Measurements on CeSiO4 (I41/amd) find a formation enthalpy of -1972 kJ/mol (powder, 298 K, oxide melt solution calorimetry). CeSiO4 (I41/amd) was studied in r2SCAN+U, where its E$_{form}$ equals -3.43 eV atom⁻¹. NaMn$_2$F$_6$ (P4$_2$nm) was studied in r2SCAN+U, where its E$_{form}$ equals -2.90 eV atom⁻¹. In the lab, ScAu2 (I4/mmm) shows a formation enthalpy of -250.2 kJ/mol (high-temperature direct synthesis calorimetry). ScAu$_2$ (I4/mmm) was studied in DFT-r2SCAN, where its E$_{form}$ equals -0.87 eV atom⁻¹. KMn2CrO6 (Cmcm) was studied in r2SCAN+U, where its E$_{form}$ equals -2.09 eV atom⁻¹. ScLiGe (P6$_3$mc) was studied in optB86b-vdW (remark: doubtful: it includes the strain energy of another functional's geometry), where its E$_{form}$ equals -0.68 eV atom⁻¹. Within r2SCAN+rVV10, Zn$_6$Sb$_5$ (R-3c) is found to have an E$_{form}$ of -0.02 eV atom⁻¹. CeIrBe (C2/m) was studied in DFT-r2SCAN, where its E$_{form}$ equals -0.56 eV atom⁻¹. In experiments on ZrI2 (phase not stated), the formation enthalpy is -259.41 kJ/mol (298 K). ZrI$_2$ (zirconium(II) iodide) (R3m) was studied in r2SCAN+rVV10, where its E$_{form}$ equals -1.02 eV atom⁻¹. NaAgO (I4/mmm) was studied in DFT-r2SCAN, where its E$_{form}$ equals -0.90 eV atom⁻¹. Within PBE+D3(BJ), ordered Zr$_{0.5}$Ti$_{0.5}$Cl$_4$ (P2) is found to have an E$_{form}$ of -1.81 eV atom⁻¹. ordered In$_{0.5}$Al$_{0.5}$N (R3m) was studied in DFT-PBE, where its E$_{form}$ equals -0.52 eV atom⁻¹. Within DFT-r2SCAN, Ca$_8$Si$_{19}$O$_{40}$F$_{12}$ (P1) is found to have an E$_{form}$ of -3.28 eV atom⁻¹. Fe$_4$Ni$_5$Ge$_3$ (P4/mmm) was studied in DFT-r2SCAN, where its E$_{form}$ equals -0.15 eV atom⁻¹. Within DFT-r2SCAN, GdLuAu$_2$Si$_2$ (P-6m2) is found to have an E$_{form}$ of -0.86 eV atom⁻¹. Within DFT-r2SCAN, CaLaIn$_2$ (I4/mmm) is found to have an E$_{form}$ of -0.61 eV atom⁻¹. Within DFT-r2SCAN, V$_3$Re$_5$B$_4$ (P1) is found to have an E$_{form}$ of -0.52 eV atom⁻¹. Li$_3$Pd (Fm-3m) was studied in DFT-r2SCAN, where its E$_{form}$ equals -0.26 eV atom⁻¹. Within DFT-r2SCAN, Ir5Zn2B2As (P4/mbm) is found to have an E$_{form}$ of -0.19 eV atom⁻¹. When GaPO4 (trigonal, P3121) is measured, the formation enthalpy is -1413 kJ/mol, or -2.441 eV/atom. Within r2SCANh, low-cristobalite gallium(III) phosphate is found to have an E$_{form}$ of -2.34 eV atom⁻¹. Within DFT-r2SCAN, Mg2MnCu3 (R-3m) is found to have an E$_{form}$ of -0.05 eV atom⁻¹. La2CCl2 (P-3m1) was studied in r2SCAN+D4, where its E$_{form}$ equals -1.68 eV atom⁻¹. A sheet of CaCl2 was studied in PET-OMAD-S+D3(BJ) (machine-learned potential), where its E$_{form}$ equals -2.47 eV atom⁻¹. KSiBO$_4$ (R3) was studied in DFT-r2SCAN, where its E$_{form}$ equals -2.70 eV atom⁻¹. GaB$_5$As$_6$ (Cm) was studied in MACE-MPA-0 (machine-learned potential), where its E$_{form}$ equals 0.05 eV atom⁻¹.